| formula | symmetry | system | lab value | theory | remark | result |
|---|---|---|---|---|---|---|
| NiCo3Si8 | Pm-3m, no. 221 | at 300 K | - | DFT-r2SCAN | - | wavenumber below which vibrational modes carry 50% of the heat current 131 cm⁻¹; wavenumber below which vibrational modes carry 90% of the heat current 290 cm⁻¹ |
| CuPt4Y2Si3 | P-4m2, no. 115 | - | - | DFT-r2SCAN | - | density of states at the Fermi energy 0.42 per eV per atom |
| NpBaNaBr6 | P-31c, no. 163 | - | - | r²SCAN+U | - | shortest Np–Br bond length 2.91 angstrom; shortest Na–Br bond length 2.96 angstrom; shortest Ba–Br bond length 3.24 angstrom |
| Hg3Pd2Ba3 | Cmcm, no. 63 | - | - | DFT-r2SCAN | - | magnetization M 0.00 Bohr magnetons per atom |
| ScAgP2S6 | P-31c, no. 163 | V_{Ag} | - | r²SCAN+rVV10 with HSE06 band edges | further charges may be stable | number of singly occupied orbitals in the 0 charge state 1; number of singly occupied orbitals in the -1 charge state 0.00 |
| SrC2 | P-1 | - | SrC2 (I4/mmm): highest zone-centre phonon = 1852 cm⁻¹ (Raman) | PET-OMAD-S (machine-learned potential) | without LO-TO splitting | highest Γ-point phonon frequency 1865 cm⁻¹ |
| AuPd9Ta2 | P4/mmm, no. 123 | - | - | DFT-r2SCAN | - | unscreened plasma frequency 2.94 eV; √⟨v_F²⟩ 5.19 ×10⁵ m/s; bulk resistivity × electron mean free path 32.1 ×10⁻¹⁶ Ω m²; lowest Drude plasma frequency 1.83 eV; maximum plasma frequency 3.36 eV; ρλ along the most favorable axis 24.8 ×10⁻¹⁶ Ω m² |
| Cu2SiTe2Se | Cmc21 | - | - | DFT-r2SCAN | - | highest polar LO phonon frequency 371 cm⁻¹ |
| GaN | - | (As_{N} + B_{Ga}) complex | - | DFT-r2SCAN | - | trap level Et − Ev (2+/+) -0.22 eV; trap level Et − Ev (+/0) 0.23 eV |
| CrTaB4 | P6/mmm, no. 191 | - | - | DFT-r2SCAN | - | magnetization M 0.00 Bohr magnetons per atom |
| ZnLa2Ca2 | Cmcm, no. 63 | - | - | DFT-r2SCAN | - | density of states N(E) averaged over approximately EF ± 0.4 eV 1.069 states/eV per atom; highest Gamma-point phonon wavenumber of the calculated cell 170.3 cm⁻¹; enthalpy of mixing ΔH_mix from the I4/mmm end members Ca4Zn and La4Zn 45.10 meV per atom |
| junction between GaAs and AlAsP (P fraction 0.0625) on a (001) GaAs substrate | - | - | - | HSE06+SOC | - | CBO (second layer − the first layer) 0.066 eV; VBO (first layer − the second layer) 0.617 eV; computed band gap of the first layer 1.304 eV; computed band gap of the second layer 1.987 eV |
| RhInCa2O6 | P2_1/c, no. 14 | (10-1)-oriented surface, outermost layer O, subsurface O, O and Ca2InRh, from the bulk band edges | - | DFT-HSE06 | - | surface ionization potential (IP) 6.49 eV |
| LaAl2Ge2 | I4/mmm | - | - | DFT-r2SCAN | - | reflection dip wavelength λ_dip 650 nm; reflectivity at the dip 53 % |
| Ag5TeO4 | C2/m, no. 12 | - | - | DFT-r2SCAN | - | N(EF) including spin-orbit coupling 0.10 per eV per atom |
| Pt3GaO8 | R-3m | - | - | r²SCAN+D3(BJ) | - | a 6.153 angstrom; c-axis length 12.84 angstrom |
| pyrite CuS2(100) on top of cubic CoO(100) | - | - | - | r²SCAN+rVV10 with HSE06 band edges | this method failed a lab check: a barrier's change between two metals on one substrate | n-SBH 2.07 eV; p-SBH 1.54 eV |
| PdNi3La2Sb4 | P-4m2, no. 115 | - | - | DFT-r2SCAN | - | La 5d partial density of states at the Fermi level per eV per La atom 0.35; La 4f partial density of states at the Fermi level per eV per La atom 0.086; Ni 3d partial density of states at the Fermi level per eV per Ni atom 0.46; Pd 4d partial density of states at the Fermi level per eV per Pd atom 0.24; Sb 5s partial density of states at the Fermi level per eV per Sb atom 0.026; Sb 5p partial density of states at the Fermi level per eV per Sb atom 0.26 |
| stibnite Sb2S3 | - | +4.5% biaxial strain in the (001) plane, other dimensions held | unstrained Sb2S3 (orthorhombic stibnite, Pnma): band gap = 1.7 eV (single crystal, optical absorption) | r²SCAN50 | doubtful: the step to a band edge, which was taken from another method's bands, may not hold here | computed band gap 3.77 eV |
| CdV2Br6 | C2/m, no. 12 | 2D sheet, 2 layers | - | DFT (LDA) | not the ground state | surface electron affinity 3.99 eV |
| BeI2 | Fdd2, no. 43 | - | - | DFT-r2SCAN | - | modulus of rigidity (G) 5 GPa; elastic modulus 12 GPa |
| BiSc4Te3 | Cmmm | - | - | r²SCAN+rVV10 | - | volume per atom 25.6 Å³ per atom |
| ordered W0.5Mo0.5O3 | Amm2, no. 38 | - | - | DFT-r2SCAN | - | C44 41.8 GPa; C55 65.0 GPa; C66 64.2 GPa |
| Ni3Nb2S8 | P-3m1 | - | - | rVV10 | not the ground state | magnetization M 0.27 Bohr magnetons per atom |
| Ta4GeC2N | P-6m2, no. 187 | - | - | DFT-r2SCAN | - | ħω_p (intraband, unscreened) 5.20 eV; unscreened plasma energy (minimum over polarisation directions) 3.81 eV; energy of the lowest plasmon mode 22.93 eV; solar energy absorption of an opaque layer 40 %; luminous transmittance of a 10 nm thick film 21 %; spectral extent of optical hyperbolicity 0.00 eV |
| In2Ba4Te2Se5 | P4/mbm, no. 127 | Mg_{In} | - | r²SCAN+rVV10 with HSE06 band edges | further charges may be stable | free-to-bound emission linewidth at room temperature (electron capture in charge state 0) 0.37 eV |
| ordered Cs0.5Rb0.5TlBr4 | I-4, no. 82 | - | - | r²SCAN+rVV10 | - | in-plane (ab) electron effective mass 0.66 mₑ; electron m* (∥ c) 0.84 mₑ |
| K2YF6 | P-62m | - | - | DFT-r2SCAN | - | magnetization M 0.11 Bohr magnetons per atom |
| C14H12Cl2N2O2Os | C2/c | - | - | r²SCAN+rVV10 | - | Vzz at the Cl nucleus 21.6 ×10²¹ V/m²; Cl quadrupolar asymmetry parameter ηQ 0.05; Cl NQCC (absolute value) 42.8 MHz; highest zero-field quadrupole resonance frequency of the Cl nuclei 21.4 MHz |
| Ni9Al6Si10 | Imm2 | anion: Si | - | DFT-r2SCAN | - | hydrolysis energy (forming SiH4) -2.14 eV per H₂O |
| SrMgAu2Ge | Imm2 | - | - | DFT-r2SCAN | - | optical absorption per unit volume of a small spherical particle in water between 400 and 700 nm 22 μm²/μm³; optical absorption per unit volume of a small spherical particle in water between 700 and 1350 nm 7.6 μm²/μm³ |
| Bi3InO6 | R-3 | - | - | DFT-r2SCAN | - | Vzz at the Bi nucleus 34.9 ×10²¹ V/m²; Bi quadrupolar asymmetry parameter ηQ 1; Bi NQCC (absolute value) 357 MHz; highest zero-field quadrupole resonance frequency of the Bi nuclei 54.3 MHz |